First-principles data

formula, symmetry, method, result, expt.
WOF4, #79, r²SCAN+rVV10, G 18.0 GPa; Young's modulus E 43.3 GPa; ν 0.20; D_calc 5.80 g/cm3; bulk modulus B 19.9 GPa; universal anisotropic index 2.7, "WOF4 (monoclinic, C2/m): density = 5.07 g/cm³ (298 K)"
SrPtAuGa2, P4/nmm, DFT (r2SCAN), G 20.9 GPa; Young's modulus E 58.3 GPa; ν 0.40; D_calc 9.98 g/cm3; bulk modulus B 92.2 GPa; universal anisotropic index 1.5, -
C4H10ClNO, #2, r²SCAN+rVV10, G 6.1 GPa; Young's modulus E 16.0 GPa; ν 0.32; D_calc 1.38 g/cm3; bulk modulus B 12.6 GPa; universal anisotropic index 2.6, -
CaTeO3, #4, DFT (r2SCAN), G 20 GPa; Young's modulus E 49 GPa, -
Hf5Te4, I4/m, DFT (r2SCAN), G 37.5 GPa; Young's modulus E 97.7 GPa; ν 0.30; D_calc 10.7 g/cm3; bulk modulus B 83.2 GPa; universal anisotropic index 0.67, -
Rh4In3Sn, I4/mmm, DFT (r2SCAN), G 62.6 GPa; Young's modulus E 167 GPa; ν 0.34; D_calc 11 g/cm3; bulk modulus B 170 GPa; universal anisotropic index 0.62, -
Pd4Cu3Al2, #164, DFT (r2SCAN), G 60 GPa; Young's modulus E 161 GPa, -
CuZnAs, #186, DFT (r2SCAN), G 31.5 GPa; Young's modulus E 83.8 GPa; ν 0.33; D_calc 6.36 g/cm3; bulk modulus B 77.4 GPa; universal anisotropic index 0.96, -
spinel Ni3S4, -, DFT (r2SCAN), G 51 GPa; Young's modulus E 132 GPa, -
Y4Te7, #111, r²SCAN+rVV10, G 32.2 GPa; Young's modulus E 82.2 GPa; ν 0.27; D_calc 6.29 g/cm3; bulk modulus B 60.7 GPa; universal anisotropic index 0.12, -
Pd5CuAs, #123, DFT (r2SCAN), G 53.9 GPa; Young's modulus E 146 GPa; ν 0.35; D_calc 10.5 g/cm3; bulk modulus B 166 GPa; universal anisotropic index 0.32, -
Nd3MnBi5, #193, r²SCAN+rVV10, G 18.5 GPa; Young's modulus E 50.2 GPa; ν 0.36; D_calc 9.86 g/cm3; bulk modulus B 59.5 GPa; universal anisotropic index 0.72, -
Nb2MnRh3, #65, DFT (r2SCAN), G 86.8 GPa; Young's modulus E 229 GPa; ν 0.32; D_calc 10.1 g/cm3; bulk modulus B 205 GPa; universal anisotropic index 0.57, -
C4H12O10Sr, #2, r²SCAN+rVV10, G 9.8 GPa; Young's modulus E 26.6 GPa; ν 0.36; D_calc 2.10 g/cm3; bulk modulus B 25.9 GPa; universal anisotropic index 4.8, -
Ca15MgBi8I8, #7, r²SCAN+rVV10, G 18 GPa; Young's modulus E 44 GPa, -
NbZn2Ga, #123, r²SCAN+rVV10, G 92 GPa; Young's modulus E 229 GPa, -
La3Zn11, #71, DFT (r2SCAN), G 31.6 GPa; Young's modulus E 82.6 GPa; ν 0.31; D_calc 6.99 g/cm3; bulk modulus B 70.8 GPa; universal anisotropic index 0.89, -
Np2Ru3Si, #166, DFT (r2SCAN), G 54 GPa; Young's modulus E 147 GPa, -
ScMg2Zr2, I4/mmm, DFT (r2SCAN), G 34.4 GPa; Young's modulus E 87.3 GPa; ν 0.27; D_calc 4.02 g/cm3; bulk modulus B 63.6 GPa; universal anisotropic index 0.95, -
CaCuMg14O16, #47, DFT (r2SCAN), G 119 GPa; Young's modulus E 287 GPa; ν 0.20; D_calc 3.77 g/cm3; bulk modulus B 161 GPa; universal anisotropic index 0.19, -
TiF4, #14, r²SCAN+rVV10, G 21.8 GPa; Young's modulus E 52.0 GPa; ν 0.19; D_calc 3.35 g/cm3; bulk modulus B 24.5 GPa; universal anisotropic index 1.1, TiF4 (Pnma): density = 2.8 g/cm³ (298 K)
Mg3MoO6, #148, DFT (r2SCAN), G 72 GPa; Young's modulus E 185 GPa, -
DyVO4, I41/amd, DFT (r2SCAN), G 54.6 GPa; Young's modulus E 146 GPa; ν 0.33; D_calc 5.79 g/cm3; bulk modulus B 143 GPa; universal anisotropic index 2.5, bulk modulus = 140 GPa (from the elastic constants)
La6InSb, #123, DFT (r2SCAN), G 22.9 GPa; Young's modulus E 58.2 GPa; ν 0.27; D_calc 6.92 g/cm3; bulk modulus B 42.1 GPa; universal anisotropic index 0.45, -